First-principles data

Crystal; Space group; System; Theory; Remark; Result; lab value
NaZnSbS3; P2_1/m, no. 11; -; r2SCAN+rVV10; -; "distance between the nearest zinc and sulfur atoms 2.31 Å; distance between the nearest antimony and sulfur atoms 2.43 Å; distance between the nearest sodium and sulfur atoms 2.80 Å"; -
Ra2YPtO6; Fm-3m, no. 225; -; r²SCAN; -; atomic volume 15.1 Å3/atom; -
CaCm2H8; Immm, no. 71; -; r2SCAN shifted to the HSE06 gap; -; "refractive index along the a axis at 589 nm 3.28; refractive index along the b axis at 589 nm 3.20; refractive index nc at 589 nm 2.90"; -
G-phase Ti6Co16Si7; -; -; r²SCAN; -; "distance between the nearest cobalt and silicon atoms 2.26 Å; distance between the nearest titanium and cobalt atoms 2.69 Å"; -
Ag2Sb; Fm-3m; -; r2SCAN+D3(BJ)-ATM; -; "mean density of states in a window of roughly ±0.2 eV centred on EF 0.379 states/eV per atom; Fermi-surface average of vF 9.250 10⁵ m/s"; -
CuNiSbS4; Imma, no. 74; -; r²SCAN; -; "mean Bader atomic volume of copper 14.1 Å^3; mean Bader atomic volume of nickel 10.4 Å^3; mean Bader atomic volume of antimony 15.4 Å^3; mean Bader atomic volume of sulfur 22.4 Å^3"; -
Cd2ZnS3; Imm2, no. 44; -; r²SCAN; -; "average on-site force constant of Cd 98 N/m; average on-site force constant of Zn 100 N/m; average on-site force constant of S 133 N/m"; -
La8Al2Ge; C2/m; (001) surface, 20.1 Å film; r2SCAN+SOC; doubtful: it includes the strain energy of another functional's geometry; surface energy 0.86 J/m2; -
CrMnCoSi; F-43m, no. 216; -; r²SCAN; -; "Cr 3d orbital occupancy per atom 5.3; chromium 3d band centre (filled states only, Fermi level at zero) -2.58 eV; Mn 3d orbital occupancy per atom 5.7; manganese 3d band centre (filled states only, Fermi level at zero) -2.88 eV; Co 3d orbital occupancy per atom 7.9; cobalt 3d band centre (filled states only, Fermi level at zero) -2.38 eV"; -
Hf4V3Mn5; Amm2, no. 38; -; r²SCAN; -; "log-log slope of magnetic moment versus volume 2.21; bulk modulus of elasticity 109 GPa"; -
Ru3Rh7; C2/m, no. 12; -; r²SCAN; -; "shear modulus 181 GPa; tensile modulus 452 GPa"; -
Ag2HgGeTeS3; Cm, no. 8; -; r2SCAN and r2SCAN+rVV10; -; "high-frequency dielectric constant 9.04; ionic dielectric constant 6.18; refractive index n 3.01; birefringence Δn 0.073; reflectivity below the band gap 0.251; electronic dipole polarizability 33.9 Å³ per formula unit"; -
wurtz-stannite Li2CdGeS4; -; -; MS2; -; "a 7.754 Å; length of lattice vector b 6.814 Å; unit-cell parameter c 6.380 Å"; a = 7.737, b = 6.85, c = 6.369 Å (single crystal, 295 K, single-crystal X-ray diffraction, on the paper's own axes)
CuMnSb2Se5; Cmc2_1, no. 36; -; HSE06; -; theoretical band gap in one spin channel 1.27 eV; -
Na2Ni(SeO4)2·2H2O; P-1; (01-1) surface, ending in Na over H; r2SCAN+U; -; surface energy 0.33 J/m2; -
Ca3Ag8Sn; R3m, no. 160; -; r²SCAN; -; "ε′(633 nm) -12; optical dielectric constant (imaginary part, 633 nm) 14"; -
TaMo2S6; Cmcm; -; r²SCAN; -; "mass density 5.38 g/cm3; energy above the convex hull of competing phases 6 meV per atom; cohesive energy Ec 5.15 eV atom⁻¹; total DOS at the Fermi energy 0.12 per eV per atom"; -
chalcopyrite CuAlSe2; -; -; HSE06; -; atomic volume 21.9 Å3/atom; volume 21.54 Å³/atom (diffraction)
La2CdZnAs2O2; P-4m2; -; HSEsol; -; "theoretical max. energy gap near EF 1.605 eV; theoretical ε(lowest unoccupied) − ε(highest occupied) 1.605 eV"; -
Sc3GaS6; Cmc21; -; r²SCAN; -; "energy above the ground-state hull 75 meV per atom; cohesive energy Ec 5.04 eV atom⁻¹; mass density 3.31 g/cm3"; -
LaIrF6; Fm-3m, no. 225; -; r²SCAN; -; "elastic constant C11 212 GPa; elastic constant C12 21.0 GPa; elastic constant C44 6.9 GPa"; -
MgPdIn5; P4/mmm, no. 123; -; r²SCAN; -; formation energy -0.21 eV atom⁻¹; -
Fe2MoO6; P-42_1m, no. 113; -; r2SCAN+U; -; "magnetic polarization J 0.00 T; energy of the lowest non-ferromagnetic order relative to the ferromagnetic state -191.4 meV per magnetic atom"; -
Cu2GeSTe2; Cm; neutral Ge vacancy, 30-atom cell, from the pure elements; BEEF-vdW; doubtful: it includes the strain energy of another functional's geometry; formation enthalpy 0.67 eV; -
TiGa(001); I4_1/amd, no. 141; t_film = 14.4 Å; CHGNet 0.3.0 (machine-learned potential); -; surface energy 1.13 J/m2; -
ZrSnTe4; I-4, no. 82; -; LDA; doubtful: it includes the strain energy of another functional's geometry; formation energy -0.16 eV atom⁻¹; -
Ca4AgZn; P4/mmm; -; r²SCAN; -; "interband imaginary permittivity ε″ at 0.5 eV 52; interband imaginary permittivity ε″ at 0.75 eV 20; interband imaginary permittivity ε″ at 1 eV 15; interband imaginary permittivity ε″ at 1.25 eV 16; interband imaginary permittivity ε″ at 1.5 eV 13; interband imaginary permittivity ε″ at 2 eV 4.4"; -
YScTe; P4/nmm; neutral Sc vacancy, 24-atom cell; EV93; -; mean density of states in a window of roughly ±0.4 eV centred on EF 0.800 states/eV per atom; -
Tl2TeI8; C2/m; -; r2SCAN+rVV10; -; "Tl 6s orbital occupancy per atom 1.8; centroid of the occupied Tl 6s PDOS (E_VBM = 0) -4.43 eV; Tl 6p orbital occupancy per atom 1.2; Te 5s orbital occupancy per atom 2.0; centroid of the occupied Te 5s PDOS (E_VBM = 0) -11.61 eV; Te 5p orbital occupancy per atom 3.2"; -
V (110) coating on LaOBr (001); -; -; r2SCAN+rVV10; this method failed a lab check: a work of adhesion's change between two substrates; "W_sep 0.730 J/m2; Wad (capped at 2γ_metal) 0.732 J/m2; Young's contact angle 139 deg"; -
Pd4Si; Cmmm; -; LAK; -; mean density of states in a window of roughly ±0.4 eV centred on EF 0.394 states/eV per atom; -
Os4Al3Si; P4/mmm, no. 123; -; PBEsol; -; "single-crystal elastic constant C33 407.5 GPa; single-crystal elastic constant C44 144.4 GPa; isotropic Poisson ratio (VRH) 0.284; longitudinal wave velocity of the polycrystalline aggregate 5.687 km s⁻¹; aggregate shear-wave velocity VS 3.124 km s⁻¹; Debye temperature ΘD from the average sound velocity 439.0 K"; -